| Formula | Space group | System | observed | Functional | Volume [Å³/atom] |
|---|---|---|---|---|---|
| RhCu8 | I4/mmm, No. 139 | - | - | r2SCAN | 11.8 |
| La2Pd2Ge | C2/c, No. 15 | - | - | r2SCAN | 22.6 |
| Hf2N2Te | Immm, No. 71 | - | - | PBEsol | 18.9 |
| BiSb3Se6 | P21/m, No. 11 | - | - | r2SCANh | 29.7 |
| ordered Mg0.25Hg0.5Zn0.25S | I-42m, No. 121 | - | - | r2SCAN | 23.4 |
| HfNb2Mo2 | Cmcm, No. 63 | - | - | r2SCAN | 17.6 |
| Na3HTe | P63/mmc, No. 194 | - | - | r2SCAN | 21.2 |
| InSnF5 | Immm | -0.75% biaxial strain in the (001) plane | - | AM05 | 20.5 |
| AgAl5 | P-1, No. 2 | - | - | PBEsol | 16.3 |
| Sr2LaPd2 | P4/mbm, No. 127 | - | - | r2SCAN | 29.1 |
| VPSe | Immm, No. 71 | - | - | SevenNet-0 (machine-learned potential) | 15.3 |
| Cr3WTi2C6 | C2/m | -3% uniaxial strain along [010] | - | PBEsol | 9.0 |
| Ti2TaNbNi2Ge10 | I4/mmm | - | - | SevenNet-l3i5 (machine-learned potential) | 16.5 |
| ordered Mg0.5Zn1.5Cu | Cmmm, No. 65 | - | - | r2SCAN+SOC | 14.7 |
| Mg3Al3N5 | P2/m | - | - | HSE06 | 11.1 |
| Mg3Ti4(PO4)6 | P-1 | - | - | r2SCAN+U | 11.3 |
| CrPd4Au3 | Pmma | - | - | r2SCAN | 15.9 |
| UO2(C2O4)·3H2O | P21/c, No. 14 | - | volume = 12.18 Å³/atom (diffraction) | r2SCAN+rVV10 | 11.6 |
| RbAlO2 | I-42d, No. 122 | - | RbAlO2 (Fd-3m): volume = 15.47 Å³/atom (diffraction) | revTPSS | 15.7 |
| Sr2Pd6SiSb | C2/m, No. 12 | - | - | r2SCAN | 21.6 |
| BSF | P3m1, No. 156 | - | - | rev-vdW-DF2 | 13.6 |
| La2NbRh4As3 | P-4m2, No. 115 | - | - | r2SCAN | 18.8 |
| Ge | - | - | volume = 22.64 Å³/atom (298 K, diffraction) | r2SCAN | 22.8 |
| Sc2Ti2O7 | C2/m, No. 12 | - | - | HSE06 | 13.0 |
| Li5NbO5 | P-1 | - | - | r2SCAN | 9.8 |
| Mo2GaC MAX phase | - | - | - | r2SCAN | 13.3 |
| ZnTiF6 | Fm-3m | at 4 GPa | - | PET-MAD-S 1.6 (machine-learned potential) | 14.0 |
| Pd6Cu2Au | P42/mnm, No. 136 | - | - | r2SCAN | 14.5 |
| ZnIn2SnP4 | Amm2 | - | - | r2SCAN | 24.2 |
| Ba2Zn3Sn5 | Ibam, No. 72 | - | - | r2SCAN | 27.2 |
| Ir3AgCu4 | Cm, No. 8 | biaxial ε∥ = +0.5%, (001) plane | - | PBEsol | 13.3 |
| Na6CdBr2Cl6 | Fm-3m, No. 225 | - | - | r2SCAN+rVV10 | 24.3 |